r²SCAN+rVV10 gives SbAsO3 (No. 14) a volume of 16.8 Å³ per atom. Experimentally, it has a volume of 16.22 Å³/atom (diffraction).
DFT-PBE predicts that WC-type NbN (at 1.5 GPa) has a volume of 10.9 Å³ per atom. When NbN (P-6m2) at ambient pressure is measured, the volume is 10.44 Å³/atom (diffraction).
r²SCAN+D4 gives α-HIO3 a volume of 12.8 Å³ per atom. Measurements on it find a volume of 12.59 Å³/atom (diffraction).
SevenNet-l3i5 (machine-learned potential) gives beta-AlCo (+2% uniaxial strain along [001]) a volume of 11.7 Å³ per atom.
DFT-PBE predicts that Ti2ON (No. 123) has a volume of 9.7 Å³ per atom.
r²SCANh gives RhNaGeO4 (No. 174) a volume of 10.0 Å³ per atom.
DFT-PBE gives CuNi2S4 (Fd-3m) a volume of 15.8 Å³ per atom.
RPBE predicts that zinc selenide (ZnSe) (+2% biaxial strain in the (111) plane) has a volume of 26.2 Å³ per atom. Measurements on unstrained ZnSe (F-43m) find a volume of 22.55 Å³/atom (diffraction).